DFT results

## Ga4SeS3 (space group C2/m), sheet, 2 layers
r²SCAN+D3(BJ)-ATM results
surface electron affinity: 3.6 eV

## Pu₂NiTlS₄ (space group Cmcm)
r²SCAN results
states at Fermi level with spin-orbit coupling: 0.53 per eV per atom

## MgGeP₂O₈ (space group C2/m), +2% [001] uniaxial strain, lateral dimensions fixed
HSE06+BSE results
binding energy of the lowest direct exciton: 0.845 eV
refractive index at 589 nm with excitons: 1.779

## ZrBa₄N₄ (space group P-1)
r²SCAN results
electron Frohlich coupling: 2.10
electron polaron binding: 86 meV
hole Frohlich coupling: 2.45
hole polaron binding: 99 meV
hole polaron mass: 2.0 m_e
mean longitudinal polar phonon: 39 meV

## Al₂Si₂O₇ (space group C2/c), O self-interstitial
r²SCAN with HSE06 band edges results
transition level below conduction band (+2/+1): 7.09 eV
transition level above valence band (+1/0): 1.70 eV
transition level below conduction band (+1/0): 5.48 eV
transition level above valence band (0/-1): 3.08 eV
transition level below conduction band (0/-1): 4.11 eV

## BeSe (space group P4₂/mnm)
r²SCAN results
highest phonon frequency: 610 cm-1
highest longitudinal phonon frequency at gamma: 610 cm-1
mean phonon frequency: 315 cm-1
Debye temperature of the mean phonon frequency: 605 K
widest phonon gap: 130 cm-1
zero point energy: 58.6 meV/atom

## WIrO₅ (space group Amm2)
MACE-MPA-0 (machine-learned potential) results
lowest optical phonon at the zone centre (negative if imaginary): 68.15 cm⁻¹

## zinc-blende BN(100) on top of MgGeAs₂(001)
r²SCAN+rVV10 with HSE06 band edges results
valence offset (film less substrate): -1.80 eV
conduction offset (film less substrate): 2.48 eV

## Nb₂Mn₃Co₃O₁₆ (space group P1)
r²SCAN+U results
other spins edge below the valence band top: 0.10 eV
other spins edge above the conduction band bottom: 0.08 eV

## Fe₆MgGe₄ (space group R-3m)
r²SCAN results
mean Bader charge (Mg): 1.65 e
mean Bader charge (Fe): 0.20 e
mean Bader charge (Ge): -0.71 e

## AlN, biaxial ε∥ = -0.75%, (11-20) plane
r²SCAN results
strain normal to the (11-20) plane: 0.469 %

## Pd₁₂VCa₃ (space group P4/mmm)
r²SCAN results
states at the Fermi level per eV per atom of its element (Ca 3d): 0.13
states at the Fermi level per eV per atom of its element (V 3d): 1.35
states at the Fermi level per eV per atom of its element (Pd 4d): 0.59

## BaP₁₀ (space group Cmc2₁)
evGW0 from r²SCAN results
least direct gap by evGW0: 2.21 eV

## HfO2 (space group Pca21), Ti on Hf's site next to a vacancy of Hf
PBE0 results
remark: the host may rearrange around Ti_Hf–v_Hf(-1); Ti_Hf–v_Hf can rearrange into a lower defect
transition level above valence band (-1/-2): 2.23 eV

## AlGa₂N₃ (space group Imm2)
HSE06 results
theoretical band gap: 3.8 eV
lab value: AlGa2N3 (alloy, P63mc): band gap = 4.09 eV (film, photoluminescence peak)

## PdO2 (space group R-3m)
r²SCAN+rVV10 results
bulk over shear modulus: 1.78
longitudinal sound speed: 4.72 km/s
transverse sound speed: 2.67 km/s
mean sound speed: 2.97 km/s
Debye temperature: 393 K
minimum lattice thermal conductivity: 1.1 W/(m K)

## C2221 Y3TaO7(010) on I4/mmm CaO2(001)
r²SCAN+rVV10 with HSE06 band edges results
valence offset (film less substrate): 0.22 eV

## SnGe₃Si₁₀ (space group Cm), P at the Ge position (site 1 of 3), 1 of 6 replaced
r²SCAN results
theoretical widest gap near the Fermi level: 0.332 eV
theoretical gap between filled and empty levels: 0.000 eV

## SnAlCa₂ (space group P2₁/m)
r²SCAN results
field gradient Vzz (Al): 0.77 ×10²¹ V/m²
field gradient's asymmetry (Al): 0.78
quadrupole coupling size (Al): 2.72 MHz
highest NQR line (Al): 0.747 MHz
field gradient Vzz (Sn): -2.15 ×10²¹ V/m²
field gradient's asymmetry (Sn): 0.14

## V₂O₂CN₂ (space group P-3m1)
r²SCAN results
electrons per atom (filled shells, N 2p): 4.0
band centre from the valence band top (filled shells, N 2p): -5.57 eV

## Ru2Ir3 (space group P21/m)
r²SCAN results
mean Bader basin volume (Ru): 12.9 Å³
mean Bader basin volume (Ir): 14.6 Å³

## TbTl₂LiCl₆ (space group P2₁/c)
r²SCAN+rVV10 results
remark: 4f levels left out
energy above hull: 21 meV/atom
density: 4.98 g/cm³
formation energy with spin-orbit coupling: -1.987 eV/atom

## BiSb7Te12 (space group C2/m), Sn on Sb's site, site 8j at 0.15 0.38 0.19, in the growth that favours it most
r²SCAN+rVV10 with HSE06 band edges results
formation energy with Fermi level in mid gap: -0.19 eV

## Sn₈PtPd₅ (space group P2/m), sheared by +3.6% between the [001] and [010] axes
optB88-vdW results
density of states within about 0.4 eV of the Fermi level: 0.369 states/eV per atom

## AgCaP (space group P-62m), antisite Ca on the Ag sublattice, at the allowed chemical potentials that minimize its formation energy
r²SCAN with HSE06 band edges results
formation energy with Fermi level in mid gap: 0.95 eV

## C₅H₁₀CdN₄O₄S₂ (space group P2₁2₁2₁), P = 2 GPa
rVV10 results
remark: without LO-TO splitting
highest zone-center phonon frequency: 3444 cm⁻¹

## VCu₃Te₂Se₂ (space group Cmm2)
r²SCAN with spin–orbit coupling results
valence spin splitting: 7 meV
valence spin splitting coefficient α: 0.22 eV Å
conduction spin splitting: 0.00 meV

## ThPt₂S₄ (space group I4₁/a)
r²SCAN+D4 results
volume: 20 Å³ per atom

## AlZnMg₂ (space group P2₁/m), ordering with P21/m symmetry, 0% of pairs unlike
r²SCAN-L results
remark: doubtful: it includes the strain energy of another functional's geometry
energy relative to the Amm2 order: 11.71 meV/atom

## Tb(0001)/cubic GeTe(111) junction
r²SCAN+rVV10 results
remark: this method failed a lab check: work of separation
work of separation: 2.49 J/m²

## Ag5AsO6 (space group C2/m)
r²SCAN results
plasma frequency: 1.42 eV
rms Fermi velocity: 1.56 ×10⁵ m/s
resistivity times mean free path: 41.1 ×10⁻¹⁶ Ω m²
lowest plasma frequency: 1.26 eV
highest plasma frequency: 1.67 eV
resistivity times mean free path along best axis: 31.3 ×10⁻¹⁶ Ω m²

## ZrVSn (space group P4/nmm)
r²SCAN results
largest spin moment within a sphere: 1.71 μB